First-principles data

compound & symmetry & system & expt. & functional & remark & result \\
\hline
γ-Cl$_2$Pd & - & - & Cl2Pd (phase not stated): density 4 g/cm³ (291 K), cohesive energy 2.83 eV per atom (heats of formation) & r²SCAN+rVV10 & - & density 4.53 g/cm³; energy above competing phases -124 meV/atom; cohesive energy 3.07 eV/atom \\
Ra2PbO4 & C2/m & - & - & r2SCAN & - & energy of formation -2.03 eV per atom \\
WSe$_2$ containing 10^20.7 Nb atoms/cm³, grown at 900 °C and anion richness 0.65 (0 = anion-poor, 1 = anion-rich) & - & - & - & VASP (PBEsol) & an upper limit & log10 of the compensating charge per cm³ 12 \\
Al$_2$InN$_4$Sc & Pm, No. 6 & - & - & PET-MAD-S 1.6 (machine-learned potential) & - & volume 12.5 Å³ per atom \\
SSeTi & P6$_3$mc, No. 186 & two-dimensional crystal, thickness of 4 layers & - & PBE+D3(BJ) & - & cleavage energy 0.52 J/m² \\
bcc Ta & - & (001) in-plane biaxial strain of +1% & unstrained Ta (Im-3m): plasma energy 6.2 eV, plasma energy 7.2 eV (295 K, Drude fit) & r2SCAN & - & density of states within about 0.2 eV of the Fermi level 1.266 states/eV per atom; mean Fermi velocity 6.113 10⁵ m/s; Drude plasma energy (mean over directions) 8.777 eV; Drude plasma energy (in the basal plane) 8.680 eV; Drude plasma energy (along c) 8.968 eV; resistivity times mean free path, ρλ (mean over directions) 4.368 10⁻¹⁶ Ω m² \\
AlB2-type B$_2$Mo & - & pressure: 10 GPa & - & PBEsol & without LO-TO splitting & top optical phonon 885 cm⁻¹ \\
B2 YZn & Pm$\bar{3}$m, No. 221 & [001] axis strained uniaxially by -3% & - & PBEsol & - & resistivity times mean free path, ρλ (in the basal plane) 10.85 10⁻¹⁶ Ω m²; resistivity times mean free path, ρλ (along c) 13.45 10⁻¹⁶ Ω m²; energy relative to the unstrained cell 2.979 meV/atom; uniaxial stress, positive in tension -1.563 GPa \\
AuCl$_2$CsI & I4/mmm, No. 139 & - & - & r²SCAN+rVV10 & - & density 5.14 g/cm³; energy above competing phases 45 meV/atom; cohesive energy 2.84 eV/atom \\
O$_4$Tl$_3$V & I$\bar{4}$2m, No. 121 & - & - & r2SCAN & - & net moment 0.00 μB per atom \\
GeRbS$_2$ & C2/m, No. 12 & - & - & r²SCAN+rVV10 & - & density 3.13 g/cm³; energy above competing phases 55 meV/atom; cohesive energy 3.65 eV/atom \\
rock-salt CaS & - & pressure: 3 GPa & CaS (Fm-3m) at ambient pressure: a = 5.697 Å; CaS (oldhamite, Fm-3m) at ambient pressure: density 2.59 g/cm³ (calculated from X-ray cell) & PBEsol & - & lattice constant a 5.556 Å; density 2.794 g/cm³; mean distance to the nearest neighbour 2.778 Å; shortest distance from Ca to its first shell of neighbours 2.778 Å; longest distance from Ca to its first shell of neighbours 2.778 Å; change in volume -4.346 % \\
LiNbSe$_2$ & P31m, No. 157 & - & - & r2SCAN & - & volume 19.0 Å³ per atom \\
CsTcCl6 & R-3 & - & - & r²SCAN+rVV10 & - & lead of parallel spins with both orders on one structure 36.2 meV per magnetic atom; change of the lead of parallel spins for each 1% more volume -0.44 meV per magnetic atom; excess volume of parallel spins over the opposed order -0.18 %; size of the moments with parallel spins over that in the opposed order 1.01 \\
reidite (O$_4$SiZr) & - & (001) facet, 5.3-Å-thick slab & - & PBE & - & surface ionization energy 7.35 eV \\
fluorite-type H$_2$Sc & Fm$\bar{3}$m, No. 225 & - & - & PET-OMat-S (machine-learned potential) & - & longitudinal speed of sound in a polycrystal 7.430 km/s; transverse speed of sound in a polycrystal 4.095 km/s; elastic Debye temperature 650.5 K \\
ThTeCl2 & Cmc21 & - & - & r²SCAN+rVV10 & - & density 5.88 g/cm³; energy above competing phases 69 meV/atom; cohesive energy 4.95 eV/atom \\
NZr$_2$(001) & P4$_2$/mnm, No. 136 & 6.6-Å-thick slab & - & LDA & doubtful: it includes the strain energy of another functional's geometry & surface energy 2.56 J/m² \\
AlMgY & R$\bar{3}$m, No. 166 & - & - & r2SCAN & - & net moment 0.00 μB per atom \\
Ga$_2$RhY & Cmcm, No. 63 & - & - & r2SCAN & - & energy of formation -0.85 eV per atom \\
Ba$_2$CuO$_3$ & Immm, No. 71 & - & - & r2SCAN & - & volume 17.0 Å³ per atom \\
cubic AsB(110) & F$\bar{4}$3m, No. 216 & 20.4-Å-thick slab & - & PBEsol & - & surface ionization energy 5.10 eV \\
SnO containing 10^17.5 Tl atoms/cm³, grown at 450 °C and anion richness 1 (0 = anion-poor, 1 = anion-rich) & - & - & - & VASP (PBEsol with hybrid band edges) & - & log10 of the holes per cm³ 17.48; acceptor level 0.0606 eV; supersaturation -0.283 eV \\
F$_{13}$Ti$_3$Tl$_4$ & C2, No. 5 & - & - & r²SCAN+U & - & volume 17.0 Å³ per atom \\
BeIrZr & P$\bar{6}$2m, No. 189 & - & - & r2SCAN & - & density 11.22 g/cm³; cohesive energy 6.38 eV/atom; states at Fermi level 0.45 per eV per atom \\
O$_6$RuScSr$_2$ & P2$_1$/c, No. 14 & - & - & r2SCAN & - & density 5.47 g/cm³; energy above competing phases -70 meV/atom; cohesive energy 5.87 eV/atom \\
Hg2MnI6 & P42/nmc & - & - & r²SCAN+U+rVV10 & - & net moment 0.00 μB per atom \\
GaN$_3$Sr$_3$ & P6$_3$/m, No. 176 & - & - & HSE06 & - & calculated band gap 1.43 eV \\
SnCl3 & C2 & - & - & HSE06 & - & calculated least direct gap 2.95 eV \\
Br$_3$CaRb & Pm$\bar{3}$m, No. 221 & - & - & r²SCAN, of the electrons alone, at long wavelengths & - & birefringence 0.000; refractive index 1.674 \\
ScRh3B2 & P6/mmm & - & - & r2SCAN & - & calculated band gap 0.00 eV \\
xenotime-type AsDyO$_4$ & - & - & volume 13.10 Å³/atom (diffraction) & r2SCAN & - & volume 13.0 Å³ per atom \\